With DFT (r2SCAN), we obtain for a neutral Ru-on-Al antisite defect (Ru_Al) (next to 2 Co, 4 Rh and 2 Ru) in tetragonal Ru2Rh3CoAl6 (#139) (24-atom cell, from the pure elements) a defect formation energy of 2.82 eV. Calculations on rhombohedral Ag2Ga13 (#166) with DFT (r2SCAN) yield a width of hyperbolic range of 0.00 eV and a mean interband ε2 from 800 to 2500 nm of 66. With DFT (r2SCAN), we obtain for cubic Mo3Ni2N (#213) a states at the Fermi level per eV per atom of its element (Mo 4d) of 0.39, a states at the Fermi level per eV per atom of its element (Ni 3d) of 0.45 and a states at the Fermi level per eV per atom of its element (N 2p) of 0.089. As measured, HoFeO3 (Pnma) has a formation enthalpy of -1389 kJ/mol (compiled experimental thermochemistry). Calculations on orthorhombic holmium ferrite with r2SCAN0 yield an energy of formation of -3.07 eV/atom. Calculations on orthorhombic Rb2MgBrCl3 (#71) with r2SCAN+rVV10 yield an energy of formation of -2.18 eV/atom. Calculations on substitutional Au on the Mo site (Au_Mo) in rhombohedral MoAl5 (#167) (1 in 8) with BEEF-vdW yield a density of states within about 0.4 eV of the Fermi level of 0.330 states/eV per atom. Calculations on Sr2PdInO6 (P21/c) with DFT (r2SCAN) yield an energy of formation of -1.85 eV/atom. Calculations on trigonal CoBPO4(OH)2 (#152) with r2SCAN+U yield an electron density of states mass of 25 m_e, an effective density of conduction states at 300 K of 3.1e+21 per cm³, a distance to the next conduction band of its spin of 0.00 eV, a distance to the conduction bottom of the other spin of 1.35 eV, a hole density of states mass of 17 m_e and an effective density of valence states at 300 K of 1.7e+21 per cm³. With r2SCAN+rVV10, we obtain for the orthorhombic PbZrO3(100)/tetragonal CuInSe2(110) interface a work of separation of 0.615 J/m², a shortest distance across of 2.03 Å and an interface dipole of -0.734 eV. In the lab, Na5CoO4 (Pbca) shows a volume of 14.00 Å³/atom (diffraction). Calculations on orthorhombic Na5CoO4 (#61) with r2SCAN+U yield a volume of 13.5 Å³/atom. With DFT (r2SCAN), we obtain for α′-Ag3In (#221) (at 300 K) a median free path (heat carriers) of 3.6 nm, a median speed (heat carriers) of 1.6 km/s and a median lifetime (heat carriers) of 1.9 ps. With DFT (r2SCAN), we obtain for Ta4Ir5In (Pmmm) a volume of 16.1 Å³/atom. With r2SCAN+rVV10 shifted to the HSE06 gap, we obtain for trigonal CdZrBr6 (#163) a refractive index at long wavelengths of 2.07, an electronic permittivity of 4.27, a refractive index at 589 nm of 2.16, a birefringence at long wavelengths of 0.032, a birefringence at 589 nm of 0.042 and a Abbe number of 14. With DFT (r2SCAN), we obtain for the (11-20) facet of hexagonal Nd3FeGaSe7 (#173) (top layer Nd, then Nd and Se, from the bulk band edges) (remark: 4f levels left out) a surface electron affinity of 2.90 eV. With DFT (r2SCAN), we obtain for rhombohedral CrCo2Ni (#166) a volume of 11.1 Å³/atom. With DFT (r2SCAN), we obtain for Sc4Bi3Te (Cmmm) a phonon-limited resistivity at 300 K of 25.0 μΩ cm. Calculations on CdHgZn2Se4 (P-42m) (+1.5% shear strain between [110] and [001]) with DD-r2SCANH yield a calculated band gap of 1.50 eV. Calculations on monoclinic Na2LiSrCa2Mg3Sb2PTe3 (#8) with r2SCANh yield a calculated least direct gap of 2.80 eV, a density of 3.70 g/cm³ and an energy above competing phases of 86 meV/atom. Calculations on a-Ti20.8Zr9.7Mg4.2O65.3 with r2SCAN+rVV10 (remark: a learned potential made the glass) yield a density of 4.38 g/cm³. Calculations on pyrite-type PtP2 (Pa-3) with DFT (r2SCAN) yield an elastic constant (C11) of 436 GPa, an elastic constant (C12) of 69.5 GPa and an elastic constant (C44) of 107 GPa. With DFT (r2SCAN), we obtain for monoclinic tantalum diarsenide (#12) a nearest neighbours (As–As) of 2.43 Å and a nearest neighbours (Ta–As) of 2.66 Å. Calculations on La3As2Te (Immm) with DFT (LDA) (remark: doubtful: it includes the strain energy of another functional's geometry) yield an energy of formation of -1.58 eV/atom. With DFT (r2SCAN), we obtain for monoclinic In5Sn (#12) a volume of 27.0 Å³/atom. With r2SCAN + SOC, we obtain for trigonal W2MoTe4Se2 (#156) (remark: The undoped crystal's own electrons and holes change the coefficient by 10 μV/K or more up to 10¹⁸ per cm³ at 300 K, up to 10¹⁹ at 600 K and up to 10²⁰ at 900 K, and the second set's often at heavier doping and lower temperature too. Those values, of which some even have their sign reversed, hang on the gap, and on giving electrons and holes the same relaxation time. r2SCAN usually makes a gap too narrow. HSE06 gives these bands a gap of 0.38 eV) a undoped conductivity over relaxation time (300 K) of 0.033 ×10¹⁸ per Ω m s, a undoped conductivity over relaxation time (600 K) of 0.52 ×10¹⁸ per Ω m s and a undoped conductivity over relaxation time (900 K) of 1.5 ×10¹⁸ per Ω m s. With DFT-PBEsol, we obtain for monoclinic Cs2WO2S2 (#15) (-2.25% biaxial strain in the (001) plane, other dimensions held) a lowest optical phonon at the zone centre (negative if imaginary) of 23.93 cm⁻¹, a mean electronic relative permittivity of 3.479 and a long-wavelength refractive index (mean over directions) of 1.865. With DFT-PBEsol, we obtain for tetragonal HfTiPt4Zn2 (#123) a shear modulus of 79 GPa and a Young's modulus of 210 GPa. With DFT-PBEsol, we obtain for orthorhombic Ta3V3N10 (#38) (+0.5% biaxial strain in the (001) plane) a mean electron mass of 0.51 m_e. Calculations on BaCu2AlSe4 (I222) with r2SCAN+rVV10 yield a reflectance (450 nm) of 21 %, a reflectance (550 nm) of 17 %, a reflectance (633 nm) of 15 % and a reflectance (650 nm) of 14 %. Calculations on BaCdSiSe4 (Fdd2) (temperature: 300) with Boltzmann equation in PET-MAD, on a structure that the potential relaxed and DFT didn't yield a share of the lattice thermal conductivity that is tunnelling between modes at 300 K by the Boltzmann equation in a learned potential of 18.82 %, a share of the heat-carrying phonons' scattering that is by four-phonon collisions at 300 K by the Boltzmann equation in a learned potential of 6.7 %, a free path beyond which half of the heat is carried at 300 K by the Boltzmann equation in a learned potential of 78.9 nm, a lattice thermal conductivity along a at 300 K by the Boltzmann equation in a learned potential of 0.76 W/(m K), a lattice thermal conductivity along b at 300 K by the Boltzmann equation in a learned potential of 0.91 W/(m K) and a lattice thermal conductivity along c at 300 K by the Boltzmann equation in a learned potential of 1.05 W/(m K). With r2SCAN+rVV10, we obtain for orthorhombic calcium zirconium trioxide a cohesive energy of 7.00 eV per atom. In experiments on MnBr2 (P-3m1), the band gap is 4.4 eV (film, 1 layer, 1.7 K, scanning tunnelling spectroscopy). With B3LYP, we obtain for MnBr2 (P4/nbm) a calculated band gap of 3.76 eV. Calculations on the (010) surface of BiZrO4 (P-1) (ending in half a plane of O over half a plane of O and Bi) with DFT (r2SCAN) yield a calculated gap at face of 1.25 eV.